Experimental results

- H5C2N5 (Pbca, 96 atoms per cell, 164 K, diffraction): volume of the conventional unit cell (experimental) 810 Å³
- CaPd2 (C15, Fd-3m, Z = 8): volume of the conventional unit cell (experimental) 448 Å³
- TbMo6Se8 (rhombohedral, R-3, Z = 3, hexagonal axes): volume of the conventional unit cell (experimental) 907 Å³
- Co3S4 (Fd-3m, 56 atoms per cell, X-ray powder diffraction): volume of the conventional unit cell (experimental) 832 Å³
- LiTaO3 (R3c, hexagonal axes, 30 atoms per cell, 298 K, melt Ta/Li ratio 0.95): volume of the conventional unit cell (experimental) 317 Å³
- Mn2O3 (Pbca, Z = 16, diffraction): volume of the conventional unit cell (experimental) 834 Å³
- UBe13 (Fm-3c, 112 atoms per cell, powder, 298 K, arc cast, X-ray diffraction): volume of the conventional unit cell (experimental) 1080 Å³
- Ce2TeO2 (I4/mmm, Z = 2, diffraction): volume of the conventional unit cell (experimental) 216 Å³